r2SCAN+rVV10 predicts that triclinic Bi₂Rh has an unscreened plasma frequency of 1.93 eV, an RMS Fermi velocity of 4.43 ×10⁵ m/s, an interconnect figure of merit ρλ of 65.4 ×10⁻¹⁶ Ω m², a smallest principal plasma frequency of 1.49 eV, a maximum plasma energy ħω_p of 2.36 eV and a best-axis ρλ of 51.2 ×10⁻¹⁶ Ω m².
DFT (r2SCAN) predicts that SrLa3Ru [Pm-3m] has an average QTAIM charge of Sr of 0.86 e, an average QTAIM charge of La of 0.39 e and an average QTAIM charge of Ru of -2.04 e.
DFT (r2SCAN) gives FeMnSi₄ [P4/mmm, no. 123] a ρ of 4.93 g/cc.
r2SCAN+U predicts that H₂MnO₈Se₂ [P2₁/c, no. 14] has a mh* (22° from a*) of 17 m_0 and a hole effective mass along [010] of 18 m_0.
DFT (r2SCAN) predicts that BKO₆Si₂ [P2₁2₁2₁, no. 19] (remark: signs depend on the cell's orientation) has a d14 coefficient of 2.2 pC/N, a d25 coefficient of 2.2 pC/N and a d36 coefficient of -1.7 pC/N.
In the lab, LaAlO3 (R-3c) shows a volume of 11.05 Å³/atom (diffraction). DFT (PBEsol) predicts that rhombohedral LaAlO3 [R-3c] has a mean atomic volume of 10.8 Å³ per atom.
the Bethe-Salpeter equation for an X-ray absorption spectrum (on r2SCAN's bands) gives BaF₄Zn [Cmc2₁, no. 36] (remark: at one of F's 4 sites) a X-ray absorption cross section at the first maximum of the fluorine K edge from the Bethe–Salpeter equation of 1.35 Mb.
r2SCAN+rVV10 predicts that C₁₂H₁₅NO₄ [P-1, no. 2] has a formation energy from the elements of -0.23 eV/atom.
DFT (r2SCAN) predicts that InSr₈ [I4/mmm, no. 139] has an average QTAIM charge of Sr of 0.33 e and an average QTAIM charge of In of -2.67 e.
DFT (r2SCAN) gives CeMgO₈Pa₂ [I-4m2, no. 119] a rate of change of the band gap with pressure of 26.9 meV/GPa, a theoretical hydrostatic deformation potential of the gap (dE_g/dlnV) of -5.28 eV, a theoretical derivative of the smallest direct gap with respect to ln V of -5.28 eV and a bulk modulus B of 196 GPa.
DFT-LDA gives HfZrIr2Co2In2 [P-4m2] (-2.4% biaxial strain in the (001) plane, other dimensions held) (remark: doubtful) a ΔE vs. the undeformed cell of 23.80 meV/atom.
DFT (r2SCAN) gives Ag₃Cl₂F₆P [C2/m, no. 12] a ratio of bulk modulus to shear modulus of 3.47, a longitudinal speed of sound of 2.54 km s⁻¹, a transverse acoustic velocity of 1.16 km s⁻¹, an average acoustic velocity of 1.31 km s⁻¹, a Debye temperature of 153 K and a minimum lattice contribution to the thermal conductivity of 0.42 W/mK.
HSE06 with spin–orbit coupling gives electrons in the conduction band of CaF₆Pt [R-3, no. 148] (remark: The electrons are so heavy that they may hop rather than move in bands, which the calculation assumes) a maximum S²σ/τ at 300 K of 21 ×10¹⁰ W/(m K² s), a maximum S²σ/τ at 600 K of 20 ×10¹⁰ W/(m K² s) and a maximum S²σ/τ at 900 K of 17 ×10¹⁰ W/(m K² s).
DFT (r2SCAN) predicts that BrCuLaNb₂O₇ [P4/mmm, no. 123] has a magnetization M of 0.00 μB/atom.
GAM predicts that BaOSrTe [Pma2, no. 28] (2/2 SL) has a mean atomic volume of 31.6 Å³ per atom.
HSE06 with spin–orbit coupling predicts that Zn0.375Mg0.625Se0.375Te0.625/In0.75Al0.125Ga0.125As0.75Sb0.25 on InAs(110) (remark: this method failed a lab check: barrier for electrons) has a conduction band offset Ec(In₀.₇₅Al₀.₁₂₅Ga₀.₁₂₅As₀.₇₅Sb₀.₂₅) − Ec(Zn₀.₃₇₅Mg₀.₆₂₅Se₀.₃₇₅Te₀.₆₂₅) of -1.126 eV.